V<sub>5</sub>WAl<sub>2</sub> (P-4m2, #115) was studied in r²SCAN, where its volume equals 14.0 Å³/atom.
Within r²SCAN, Tl<sub>2</sub>Ca<sub>4</sub>O<sub>6</sub>(CO<sub>3</sub>) (Imm2, #44) is found to have a volume of 13.1 Å³/atom.
Within r²SCAN, PbCdSn<sub>2</sub>Sb<sub>4</sub> (I-4, #82) is found to have a volume of 38.0 Å³/atom.
Within r²SCAN, Th<sub>6</sub>C<sub>3</sub>N<sub>2</sub>H (C2/m, #12) is found to have a volume of 18.2 Å³/atom.
ZnO (ε_[1-100] = +1%, uniaxial) was studied in rigid-ion Morse (force field), where its volume equals 11.6 Å³/atom. In the lab, unstrained ZnO (P63mc) shows a volume of 11.90 Å³/atom (293 K, diffraction).
Within PBEsol, Pt7Co (Fm-3m) is found to have a volume of 14.6 Å³/atom.
C10H14N2O6S2 (P21/c) was studied in r2SCAN+rVV10, where its volume equals 9.2 Å³/atom.
Pd<sub>2</sub>In<sub>3</sub> (P-3m1, #164) (ε_[0001] = +1.2%, uniaxial) was studied in r²SCAN, where its volume equals 20.1 Å³/atom.
Pb16PdZr4Ti11O48 (I4mm) was studied in r2SCANh, where its volume equals 13.2 Å³/atom.
ScAlSi<sub>2</sub>O<sub>7</sub> (C2, #5) was studied in PBEsol, where its volume equals 10.5 Å³/atom.
Within r²SCAN, HfNb<sub>2</sub>Pd<sub>15</sub>Si<sub>3</sub> (Cmmm, #65) (ε_[010] = +0.8%, uniaxial) is found to have a volume of 15.4 Å³/atom.
tetragonal Ni₁₂AlBi₃ (No. 123) was studied in PBEsol, where its volume equals 12.8 Å³/atom.
Within SevenNet-0 (machine-learned potential), ordered Hg<sub>0.5</sub>Zn<sub>0.5</sub>S<sub>0.5</sub>Te<sub>0.5</sub> (R3m, #160) is found to have a volume of 28.4 Å³/atom.
stannite Cu2ZnGeSe4 (I-42m) was studied in revPBE+D3, where its volume equals 21.3 Å³/atom. In experiments on it, the volume is 21.73 Å³/atom (diffraction).
Within HSE12s, tetragonal SiS2 (I-42d) is found to have a volume of 22.3 Å³/atom. Experimentally, it has a volume of 21.34 Å³/atom (diffraction).
CaSnF<sub>6</sub> (P312, #149) (at 16 gigapascals) was studied in r²SCAN, where its volume equals 12.0 Å³/atom.
Within r2SCAN+rVV10, NbTe<sub>3</sub>Br (C2/c, #15) is found to have a volume of 31.9 Å³/atom.
SrCdPF (P4/nmm) was studied in r²SCAN, where its volume equals 20.2 Å³/atom.
Cr<sub>2</sub>Se<sub>3</sub> (P-1, #2) was studied in r²SCAN, where its volume equals 20.4 Å³/atom. Measurements on Cr2Se3 (R-3) find a volume of 19.49 Å³/atom (diffraction).
palmierite-type Sr<sub>3</sub>V<sub>2</sub>O<sub>8</sub> was studied in r²SCAN, where its volume equals 14.1 Å³/atom. As measured, it has a volume of 14.10 Å³/atom (diffraction).
Within r²SCAN, Y3AlO (Cmcm) is found to have a volume of 21.6 Å³/atom.
Cu<sub>5</sub>Fe (Cmmm, #65) was studied in PET-OMat-S (machine-learned potential), where its volume equals 11.9 Å³/atom.
Within r²SCAN, monoclinic Ga<sub>2</sub>S<sub>3</sub> (Cc, #9) is found to have a volume of 21.8 Å³/atom. In the lab, it shows a volume of 21.34 Å³/atom (294 K, diffraction).
Within r²SCAN, monoclinic Cs₃HoF₆ (No. 12) is found to have a volume of 23.6 Å³/atom.
Within r2SCAN+SOC, Y<sub>2</sub>PbC (P6<sub>3</sub>/mmc, #194) is found to have a volume of 22.9 Å³/atom.
Within PBEsol, Al2PAsO8 (Cmmm) is found to have a volume of 8.6 Å³/atom.
Zr2Si3C4Ge (I-4m2) was studied in HSE06, where its volume equals 14.4 Å³/atom.
Within r²SCAN, LiSm<sub>2</sub>YTe<sub>5</sub> (Fddd, #70) is found to have a volume of 33.6 Å³/atom.
CoSnF<sub>6</sub> (R-3, #148) was studied in r2SCAN+U, where its volume equals 13.4 Å³/atom. When it is measured, the volume is 13.65 Å³/atom (diffraction).
Within r2SCAN+rVV10, Hf2SnV2Te10 (P-3m1) is found to have a volume of 29.3 Å³/atom.
Cu2NiSn (Pmmn) was studied in r²SCAN, where its volume equals 13.4 Å³/atom. In the lab, Cu2NiSn (Fm-3m) shows a volume of 13.26 Å³/atom (diffraction).
Within r2SCAN+rVV10, C<sub>4</sub>H<sub>11</sub>NO<sub>3</sub>S (P2<sub>1</sub>/c, #14) is found to have a volume of 8.3 Å³/atom. Measurements on it find a volume of 8.63 Å³/atom (180 K, diffraction).